Simulation summary

## Co1 Cu3 Ni1 (space group Imm2, No. 44)
SevenNet-l3i5 (machine-learned potential) results
volume per atom: 11.3 A^3/atom

## Cd3 Cu8 Zr1 (space group R3m, No. 160)
DFT-r2SCAN results
volume per atom: 14.3 A^3/atom

## Ni1 Rh2 Y1 (space group R-3m, No. 166)
DFT-r2SCAN results
volume per atom: 16.1 A^3/atom

## N1 Nb1 Ta1 (space group P31m, No. 157)
DFT-PBEsol results
volume per atom: 13.1 A^3/atom

## ordered Sr0.5Ca0.5BiBS4 (space group Cm, No. 8)
DFT-PBEsol results
remark: doubtful: two programs disagree under PBEsol
volume per atom: 22.6 A^3/atom

## K2Hg2NiBr8 (space group P-1)
r2SCAN+U+rVV10 results
volume per atom: 29.9 A^3/atom

## C14 TaCo2, +3% uniaxial deformation along [11-20]
DFT-PBEsol results
volume per atom: 12.3 A^3/atom
experiment: unstrained TaCo2 (Fd-3m): volume = 12.59 Å³/atom (diffraction)

## Cu1 Pt4 (space group I4/m, No. 87), (001) in-plane biaxial strain of +0.8%
r2SCAN+SOC results
volume per atom: 14.7 A^3/atom

## Co8 Ga39 Sc8 (space group I4/mmm, No. 139), spin polarisation off
DFT-r2SCAN results
volume per atom: 16.0 A^3/atom

## B1 Pd1 Pt2 (space group Cmcm, No. 63)
DFT-r2SCAN results
volume per atom: 13.4 A^3/atom

## Ni3C (space group R-3c)
DFT-PBEsol results
volume per atom: 9.5 A^3/atom

## As1 Fr3 Se3 W1 (space group Pnma, No. 62)
DFT-r2SCAN results
volume per atom: 41.8 A^3/atom

## O14 Sc1 Si4 Y3 (space group P2, No. 3)
DFT-r2SCAN results
volume per atom: 12.6 A^3/atom

## Ir3 La6 P1 (space group P21/m, No. 11)
DFT-r2SCAN results
volume per atom: 29.1 A^3/atom

## Ag1 Ba2 Cd2 Cu1 S5 (space group Cm, No. 8)
PET-OMAD-S+D3(BJ) (machine-learned potential) results
volume per atom: 21.6 A^3/atom

## Ni27 Si26 Ti1 (space group Pm-3m, No. 221)
DFT-r2SCAN results
volume per atom: 11.1 A^3/atom

## Rb2CdZnP2 (space group P-6m2)
r2SCAN+rVV10 results
volume per atom: 27.7 A^3/atom

## ordered In0.2Al0.8N (space group R3m, No. 160)
DFT (LDA) results
volume per atom: 11.1 A^3/atom

## Ge1 Sc2 Te4 (space group C2/m, No. 12)
DFT-r2SCAN results
volume per atom: 30.1 A^3/atom

## La2FeSbO7 (space group Imma)
r2SCAN+U results
volume per atom: 13.5 A^3/atom

## Hg2 Mg1 O3 (space group Cmc21, No. 36)
DFT-r2SCAN results
volume per atom: 15.4 A^3/atom

## SrHF (strontium hydride fluoride) (space group P4/nmm, No. 129)
DFT-r2SCAN results
volume per atom: 16.5 A^3/atom

## In1 Pd1 Sr1 (space group Pnma, No. 62)
DFT-r2SCAN results
volume per atom: 24.9 A^3/atom

## wolframite-type ScTaO4 (space group P2/c)
DFT-r2SCAN results
volume per atom: 11.6 A^3/atom